Calculated properties

We ran r²SCAN on MgTi2Ga2 in P4/mbm and found that its energy above hull is 57 meV/atom, its cohesive energy is 3.72 eV/atom, its states at Fermi level is 0.34 per eV per atom, its unenhanced Sommerfeld coefficient is 4.05 mJ/(mol K²) and its density is 5.12 g/cm³. When ZrNi4Ga3 in R-3m is calculated with r²SCAN, the energy above hull is 72 meV/atom, the cohesive energy is 4.53 eV/atom, the states at Fermi level is 0.62 per eV per atom, the unenhanced Sommerfeld coefficient is 11.76 mJ/(mol K²) and the density is 8.35 g/cm³. When Ti5Co4Ga in P4/mmm is calculated with r²SCAN, the energy above hull is 23 meV/atom, the cohesive energy is 4.93 eV/atom, the states at Fermi level is 0.47 per eV per atom, the unenhanced Sommerfeld coefficient is 11.1 mJ/(mol K²) and the density is 6.55 g/cm³. When PdAuRe2N4 in Pmma is calculated with r2SCAN, harmonic, the ratio of the lowest phonon gap's upper edge to its lower (1 if there is no gap) by r2SCAN is 1.88, the zero-point energy by r2SCAN is 77.5 meV per atom and the vibrational entropy at 298 K by r2SCAN is 145.6 J/(mol K). We ran self-consistent phonons (a learned potential corrected by r2SCAN, on DFT's structure as the potential relaxed it when warm) on Y3AlO in Pm-3m (temperature: 300) and found that its vibrational entropy at 300 K by SCPH in a potential corrected to r2SCAN is 153.5 J/(mol K), its temperature from which it is stable by SCPH in a potential corrected to r2SCAN is 0.0 K and its anharmonicity σ, without zero-point motion, at 300 K by SCPH in a potential corrected to r2SCAN is 0.16. We ran r2SCAN+rVV10 on amorphous HfO2-La2O3 (molar ratio 76.5:23.5) (remark: a learned potential made the glass) and found that its vibrational entropy at 300 K is 2.74 k_B per atom and its zero-point energy is 60.4 meV/atom. When HfAlGe in Cmcm is calculated with r²SCAN, the energy above hull is 64 meV/atom, the cohesive energy is 5.07 eV/atom, the states at Fermi level is 0.41 per eV per atom, the unenhanced Sommerfeld coefficient is 2.91 mJ/(mol K²), the density is 8.68 g/cm³ and the formation energy with spin-orbit coupling is -0.458 eV/atom. We ran PBEsol+DMFT on TaTiN2 in Cmc21 and found that its electronic heat capacity coefficient γ is 6.700 mJ/(mol K²). Experiment gives SrO (Fm-3m) a standard entropy of 54.4 J/(mol K) (298 K). When SrO in P63/mmc (wurtzite starting geometry) is calculated with PBEsol, the entropy at 298.15 K is 54.12 J/(mol K). When Mn3GaN in P4/mmm is calculated with PBEsol+DMFT (remark: not the ground state), the electronic heat capacity coefficient γ is 64.95 mJ/(mol K²). When LuCo2Si2 in I4/mmm is calculated with a learned potential, harmonic, at constant volume, without any electrons' part, on a structure that the potential relaxed and DFT didn't, the harmonic heat capacity at 298 K by a learned potential is 107.5 J/(mol K). We ran r2SCAN+rVV10 on rhombohedral CsGeBr3 and found that its vibrational entropy (50 K) is 72.0 J/(mol K), its vibrational entropy (100 K) is 138.5 J/(mol K), its vibrational entropy (200 K) is 218.0 J/(mol K), its vibrational entropy (298 K) is 266.5 J/(mol K), its vibrational entropy (600 K) is 353.0 J/(mol K) and its vibrational entropy (1000 K) is 416.5 J/(mol K). We ran PBEsol+DMFT on SrMnAl3 in Pm-3m and found that its electronic heat capacity coefficient γ is 3.080 mJ/(mol K²). We ran r²SCAN on Y3Au5Al6 in Pmmn and found that its energy above hull is 7 meV/atom, its cohesive energy is 4.42 eV/atom, its states at Fermi level is 0.38 per eV per atom, its unenhanced Sommerfeld coefficient is 12.5 mJ/(mol K²), its density is 8.82 g/cm³ and its formation energy with spin-orbit coupling is -0.808 eV/atom. When CdAl2 in P-3m1 is calculated with r2SCAN, harmonic, at constant volume, the harmonic heat capacity at 298 K by r2SCAN is 70.5 J/(mol K). We ran PBEsol+DMFT on Ba2CuO3 in Immm and found that its electronic heat capacity coefficient γ is 1.968 mJ/(mol K²). Measurements on Ti2AlC (211 MAX phase, P63/mmc) find a density of 4.1 g/cm³. Measurements on Ti2AlC (MAX phase, P63/mmc) find a Sommerfeld coefficient of 4.6 mJ/(mol K²) (low-temperature heat capacity). We ran r²SCAN on Ti2AlC in R-3m and found that its energy above hull is 47 meV/atom, its cohesive energy is 5.89 eV/atom, its states at Fermi level is 0.31 per eV per atom, its unenhanced Sommerfeld coefficient is 2.88 mJ/(mol K²) and its density is 4.02 g/cm³. When UIrGe (Pnma) is measured, the Sommerfeld coefficient is 15.99 mJ/(mol K²) (in the antiferromagnetic state). When UIrGe in Pnma is calculated with r²SCAN, the energy above hull is 0.0 meV/atom, the cohesive energy is 6.25 eV/atom, the states at Fermi level is 0.49 per eV per atom, the unenhanced Sommerfeld coefficient is 3.48 mJ/(mol K²), the density is 14.63 g/cm³ and the formation energy with spin-orbit coupling is -0.790 eV/atom. When CaLa2RhS4O2 in P-1 is calculated with PBEsol+DMFT, the electronic heat capacity coefficient γ is 7.56 mJ/(mol K²). We ran r²SCAN on La2MnCo3As4 in P-4m2 and found that its energy above hull is 100 meV/atom, its cohesive energy is 4.45 eV/atom, its states at Fermi level is 0.37 per eV per atom, its unenhanced Sommerfeld coefficient is 8.7 mJ/(mol K²) and its density is 7.63 g/cm³. When WRh2Al in I4/mmm (on the lattice of TaRh2Al) is calculated with PBEsol+DMFT, the electronic heat capacity coefficient γ is 11.756 mJ/(mol K²). We ran r²SCAN on Ca3Au9Si2 in Pnnm and found that its energy above hull is 0.0 meV/atom, its cohesive energy is 3.91 eV/atom, its states at Fermi level is 0.33 per eV per atom, its unenhanced Sommerfeld coefficient is 10.9 mJ/(mol K²), its density is 11.62 g/cm³ and its formation energy with spin-orbit coupling is -0.604 eV/atom. When Cu3VO3 in P-3 is calculated with PET-MAD, harmonic, on a structure that the potential relaxed and DFT didn't, the ratio of the lowest phonon gap's upper edge to its lower (1 if there is no gap) by a learned potential is 1.01, the zero-point energy by a learned potential is 54.2 meV per atom and the vibrational entropy at 298 K by a learned potential is 169.4 J/(mol K). When BaCa2MgNi in P4/mmm is calculated with r²SCAN, the energy above hull is 84 meV/atom, the cohesive energy is 2.52 eV/atom, the states at Fermi level is 0.53 per eV per atom, the unenhanced Sommerfeld coefficient is 6.20 mJ/(mol K²) and the density is 3.06 g/cm³. When YScIr2 in Cmmm is calculated with r²SCAN, the energy above hull is 62 meV/atom, the cohesive energy is 6.53 eV/atom, the states at Fermi level is 0.31 per eV per atom, the unenhanced Sommerfeld coefficient is 2.96 mJ/(mol K²), the density is 11.77 g/cm³ and the formation energy with spin-orbit coupling is -0.907 eV/atom. We ran PET-OMat, harmonic, on a structure that the potential relaxed and DFT didn't on SrCa2In2N4 in P21/m and found that its ratio of the lowest phonon gap's upper edge to its lower (1 if there is no gap) by a learned potential is 2.87, its zero-point energy by a learned potential is 50.0 meV per atom and its vibrational entropy at 298 K by a learned potential is 243.9 J/(mol K). When Ca2BiO2(AsO4) in Cmc21 is calculated with r²SCAN, the isochoric heat capacity (50 K) is 39 J/(mol K), the isochoric heat capacity (100 K) is 92 J/(mol K), the isochoric heat capacity (200 K) is 161 J/(mol K), the isochoric heat capacity (298 K) is 195 J/(mol K), the isochoric heat capacity (600 K) is 232 J/(mol K) and the isochoric heat capacity (1000 K) is 243 J/(mol K). We ran PET-OMAD-S (machine-learned potential) on MgY2HfO6 in R-3 and found that its lowest optical phonon at the zone centre (negative if imaginary) is 153.2 cm⁻¹, its mean linear thermal expansion coefficient at 300 K is 2.530 10⁻⁶/K, its mean Grüneisen parameter at 300 K is 0.327, its heat capacity at constant pressure at 300 K is 197.2 J/(mol K) and its entropy at 298.15 K is 199.1 J/(mol K). We ran r²SCAN on YAg2Al2 in I4/mmm and found that its energy above hull is 71 meV/atom, its cohesive energy is 3.73 eV/atom, its states at Fermi level is 0.49 per eV per atom, its unenhanced Sommerfeld coefficient is 5.80 mJ/(mol K²) and its density is 5.97 g/cm³. We ran r²SCAN on Pd7Pt3 in C2/m and found that its energy above hull is 7 meV/atom, its cohesive energy is 4.60 eV/atom, its states at Fermi level is 1.47 per eV per atom, its unenhanced Sommerfeld coefficient is 34.6 mJ/(mol K²), its density is 14.7 g/cm³ and its formation energy with spin-orbit coupling is -0.029 eV/atom. When Ac5TlAl5 in P-6m2 is calculated with r²SCAN, the energy above hull is 25 meV/atom, the cohesive energy is 3.82 eV/atom, the states at Fermi level is 0.66 per eV per atom, the unenhanced Sommerfeld coefficient is 17.1 mJ/(mol K²), the density is 7.56 g/cm³ and the formation energy with spin-orbit coupling is -0.403 eV/atom. We ran PET-MAD, harmonic, on a structure that the potential relaxed and DFT didn't on Ca3HfO5 in P21/c and found that its ratio of the lowest phonon gap's upper edge to its lower (1 if there is no gap) by a learned potential is 1.04, its zero-point energy by a learned potential is 58.6 meV per atom and its vibrational entropy at 298 K by a learned potential is 182.7 J/(mol K).